First-principles data

- MgInGaS4 [I-4, no. 82], temp. 600 K: r2SCAN frequency below which heat is carried in 100 nm grains (50%) 51 cm-1, frequency below which heat is carried in 100 nm grains (90%) 107 cm-1
- Ca3Dy2UN6 [C2/m, no. 12]: r2SCAN field gradient Vzz (U) 15.1 ×10²¹ V/m², field gradient's asymmetry (U) 0.10
- Ge3S2Se2Te2 [P3m1, no. 156]: r2SCAN+rVV10 volume 23.2 Å³/atom
- Tl2Zn(H2P2O7)2·2H2O [P-1, no. 2]: HSE06 electronic permittivity 2.58, refractive index 1.61, birefringence 0.034, reflectance below the gap 0.054, electronic polarisability 30.4 Å³ per formula unit
- Co3IrGe4 [C2/m, no. 12]: WC density of states within about 0.2 eV of the Fermi level 0.551 states/eV per atom
- α-caesium lead bromide: HSE06 calculated smallest direct gap 2.311 eV, hole mass (harmonic mean over directions) 0.171 m_e, shear modulus (Hill average) 8.59 GPa, Young's modulus (Hill average) 22.51 GPa, elastic constant C11 45.71 GPa, elastic constant C12 6.74 GPa; vs measured: CsPbBr3 (Pnma): hole mass 0.26 m_e (angle-resolved photoelectron spectroscopy), Young's modulus 15.8 GPa
- NiTa2O6 [P42/mnm], Ag substituting for Ta, 25% Ag: r2SCAN calculated widest gap near the Fermi level 0.921 eV, calculated gap between filled and empty levels 0.272 eV
- Pd5SnSi(100) surface [P4/mmm, no. 123], Pd3Si-terminated, with Pd2Sn beneath and, on the other side, Pd2Sn-terminated, with Pd3Si beneath: r2SCAN mean surface energy 1.55 J/m², mean tensile surface stress averaged over directions 1.6 N/m
- Mg2Zn4Se4STe [P1]: HSE06 hole mass (harmonic mean over directions) 0.378 m_e, shear modulus (Hill average) 23.26 GPa, Young's modulus (Hill average) 61.30 GPa, highest zone-centre vibration of the computed cell 332.3 cm⁻¹, energy of mixing from Mg2Zn4S5Te and Mg2Zn4Se5Te in the P3 structure -1.664 meV/atom, Poisson's ratio (Hill average) 0.318
- ScTiSbO6 [Pna21, no. 33]: r2SCAN+rVV10 density 5.10 g/cm³, energy above competing phases 2 meV/atom, cohesive energy 6.10 eV/atom
- ZnSnP2(110)/CuInSe2(110) interface: r2SCAN+rVV10 with HSE06 band edges valence offset (film less substrate) -0.0879 eV, conduction offset (film less substrate) 0.888 eV
- GaAl(BO3)2 [R-3], electrons: HSE06 + spin-orbit coupling Seebeck coefficient at 900 K (doping 1e+18 per cm³) -659 μV/K, Seebeck coefficient at 900 K (doping 1e+19 per cm³) -461 μV/K, Seebeck coefficient at 900 K (doping 1e+20 per cm³) -265 μV/K, Seebeck coefficient at 900 K (doping 1e+21 per cm³) -93 μV/K